DFT results

Calculations on La4NiGe3 (Pmm2) with r2SCAN yield an electric field gradient Vzz at Ni of -4.13 ×10²¹ V/m², an EFG asymmetry parameter η at the Ni site of 0.98, an absolute value of eQV_zz/h at the nickel nucleus of 16.2 MHz and a Ni NQR frequency ν_NQR (highest line) of 9.29 MHz.
Calculations on trigonal ErAgTe2 (P3m1) with HSE06 (remark: 4f levels left out) yield a computed energy band gap of 1.70 eV.
Calculations on rhombohedral In3Ga3Bi (R-3) with r2SCAN yield an In 5s contribution to N(EF) in states per eV per In atom of 0.13, an In 5p contribution to N(EF) in states per eV per In atom of 0.26, a Ga 4s contribution to N(EF) in states per eV per Ga atom of 0.10, a Ga 4p contribution to N(EF) in states per eV per Ga atom of 0.30, a Bi 6s contribution to N(EF) in states per eV per Bi atom of 0.041 and a Bi 6p contribution to N(EF) in states per eV per Bi atom of 0.46.
With r2SCAN, we obtain for half-Heusler ScNiBi an εs of 23.7.
Calculations on wurtzite GaP (P63mc) (at 2 GPa) with PBEsol yield a computed energy band gap of 1.36 eV. As measured, GaP (P63mc) has a band gap of 2.19 eV (nanostructure, film, 10 K, photoluminescence excitation).
With r2SCAN, we obtain for hexagonal CaZr3N4 (P63/mmc) an ε″ (interband, 0.5 eV) of 10, an ε″ (interband, 0.75 eV) of 3.6, an ε″ (interband, 1 eV) of 27, an ε″ (interband, 1.25 eV) of 19, an ε″ (interband, 1.5 eV) of 14 and an ε″ (interband, 2 eV) of 1.9.
With DD-r²SCANH with spin-orbit coupling, we obtain for tetragonal MgHg2CdSe4 (I-42m) a computed energy band gap of 1.21 eV.
Calculations on Ca6Al2NF (Fm-3m) with r2SCAN yield a magnetization M of 0.06 μB/atom.